First-principles data

UO2(SeO4) [P21/c] by r²SCAN+D4 → volume 15.2 Å³/atom [measured: volume = 15.43 Å³/atom (diffraction)]
AuAlSe2 [P-4m2] by rev-vdW-DF2 → frequency of the lowest Γ-point optical mode (negative values denote imaginary frequencies) -93.37 cm-1
Nb3MoRu2 [P4/mmm], uniaxial [001] strain of +1.5% by PBEsol → energy relative to the unstrained structure 2.761 meV/atom, uniaxial stress (+ tensile, − compressive) 3.956 GPa
largely disordered Al3Zr in contact with a-HfO2, interfacial oxygen 2 nm⁻² by r²SCAN with HSE06 band edges (remark: a learned potential made the glass; doubtful) → hole barrier height 4.467 eV
C3H3IN2O3 [P21/m], at 4.5 gigapascals by HSE06+D3(BJ) → frequency of the lowest Γ-point optical mode (negative values denote imaginary frequencies) 54.49 cm-1
PdGe12Si16P3 [P1] by r2SCAN → nearest-neighbour bond length d(Ge–Si) 2.36 angstrom
YAg3P2S8(001) surface [C2/c], top layer S, then 2 S, P and S by r2SCAN → surface energy σ 0.35 J m⁻²
Co2Ge [Pnma] by RPBE (remark: on (013)) → double-layer capacitance (RPBE) 16.1 μF/cm², PZC (RPBE) -0.11 V
Mg2Ag3Zn4 [C2/m] by r2SCAN → reflectance at 450 nm 75 %, reflectance at 550 nm 78 %, reflectance at 633 nm 77 %, reflectance at 650 nm 77 %
ordered ScSe0.5S0.5 [R3m] by r2SCAN → shear modulus μ 61.9 GPa, tensile modulus 153 GPa, Poisson's ratio 0.24, crystal density 4.39 g cm⁻³, bulk modulus −V(∂P/∂V) 97.0 GPa, universal anisotropic index 0.18
Ti4ZrMo3C4 [R3m] by PBEsol → formation energy -0.47 eV atom⁻¹
amorphous Si50B31Ti19 oxide by r²SCAN+rVV10 (remark: a learned potential made the glass; this method failed its lab check; its conductivities tend to be low) → κAF(100 K) 0.387 W/(m K), κAF(150 K) 0.519 W/(m K), κAF(200 K) 0.612 W/(m K), κAF(250 K) 0.681 W/(m K), κAF(400 K) 0.809 W/(m K), κAF(500 K) 0.859 W/(m K)
LiClO4 [Pnma] by r2SCAN → effective mass of electrons along the crystallographic a axis 0.72 m₀, me* along b 1.0 m₀, electron effective mass along c 1.0 m₀
VPd3Pt4 [C2/m] by r2SCAN → volume 14.8 Å³/atom
K2Cu2PdSe4 [C2/m] by r2SCAN → formation energy -0.65 eV atom⁻¹
V5Co [Cmmm] by r2SCAN → nearest-neighbour bond length d(V–Co) 2.50 angstrom, smallest vanadium–vanadium separation d_min 2.50 angstrom
DyPtGe2 [Immm] by r2SCAN → electronic density of states at the Fermi level N(EF) 0.27 per eV per atom
Li2ZnGeS4 [Ama2] by LDA (remark: doubtful: it includes the strain energy of another functional's geometry) → ΔE vs. I-4 order 15.81 meV/atom
AgCuBr2 [Cm] by r²SCAN+rVV10 → layer-to-layer distance in the crystal 6.87 angstrom, min. interlayer contact length 3.74 angstrom
Li4Ba3As4 [Immm] by r2SCAN → largest phonon frequency in the Brillouin zone 393 cm-1, first moment of the normalized phonon density of states 170 cm-1, equivalent Debye temperature for the first phonon frequency moment 326 K, widest phononic band gap 59 cm-1, vibrational zero-point energy 31.6 meV/atom, specific heat capacity at constant volume cV (T = 298 K) 0.346 kJ/(kg K)
La3Ga5NbO14 [C2] by r2SCAN → μ_0M_s 0.038 T
Fr2AsOF5 [I4mm] by HISS (remark: doubtful) → harmonic mean of the directional hole effective masses 2.646 m₀
zinc-blende InP [F-43m], interstitial Al, in the growth that favours it most by r²SCAN+rVV10 with HSE06 band edges → formation energy with the Fermi level at midgap 2.63 eV
Ru2SbTe3 [Pm] by r2SCAN → lightness in the CIE L*a*b* color space 73, a* coordinate in CIELAB color space 1, b* (CIELAB color) -1, chroma (C*ab) 1
HfZr2C3 [C2/m] by r2SCAN → absorption cross section per particle volume (C_abs/V) for a small sphere immersed in water, 400 to 700 nm 16 μm²/μm³, absorption cross section per particle volume (C_abs/V) for a small sphere immersed in water, 700 to 1350 nm 6.6 μm²/μm³
ZrNiSb [P63mc], in the TiNiSb lattice by PBEsol → phonon contribution to the basal-plane electrical resistivity at 300 K 139.7 μΩ·cm, ρc (phonon-limited, 300 K) 20.19 μΩ·cm, e-ph coupling constant 0.278, 300 K electron mean free path 5.982 nm
Ca2MnSbO6 [P-1] by r²SCAN+U → μ_0M_s 0.40 T
HfRh3B [Pm-3m], negative charge carriers (e⁻) by r²SCAN+SOC (remark: The undoped crystal's own electrons and holes change the coefficient by 10 μV/K or more up to 10¹⁹ per cm³ at 300 K, up to 10²⁰ at 600 K and up to 10²⁰ at 900 K, and the second set's often at heavier doping and lower temperature too. Those values hang on the gap, and on giving electrons and holes the same relaxation time. r2SCAN usually makes a gap too narrow. HSE06 gives these bands a gap of 0.11 eV) → S at carrier concentration 1e+18 cm⁻³ and T = 600 K -15 uV/K, S at carrier concentration 1e+19 cm⁻³ and T = 600 K -25 uV/K, S at carrier concentration 1e+20 cm⁻³ and T = 600 K -81 uV/K
ferroelectric CsH2AsO4, temp. 300 K by r2SCAN → frequency below which phonons contribute 50% of κL in 100 nm grains 34 cm-1, frequency below which phonons contribute 90% of κL in 100 nm grains 323 cm-1
In0.625Ga0.375As0.9375P0.0625/In0.625Ga0.375P on InP(001) by HSE06+SOC → conduction-band edge of In0.625Ga0.375P above that of In0.625Ga0.375As0.9375P0.0625 0.459 eV, valence-band edge of In0.625Ga0.375As0.9375P0.0625 above that of In0.625Ga0.375P 0.279 eV, theoretical band gap Eg of In0.625Ga0.375As0.9375P0.0625 0.595 eV, theoretical band gap Eg of In0.625Ga0.375P 1.33 eV
α-Al2O3, hafnium-on-aluminum substitution by PBE0 (remark: some electrons of Hf_Al(-2) may be the host's own) → (-/2-) CTL above the VBM 8.37 eV
Ca5Zr3F22 [P21212] by r2SCAN → ratio of bulk modulus to shear modulus 2.22, compressional wave velocity 6.02 km s⁻¹, sound velocity vT (shear mode) 3.19 km s⁻¹, average acoustic velocity 3.57 km s⁻¹, characteristic Debye temperature Θ 462 K, minimum lattice contribution to the thermal conductivity 1.3 W/(m K)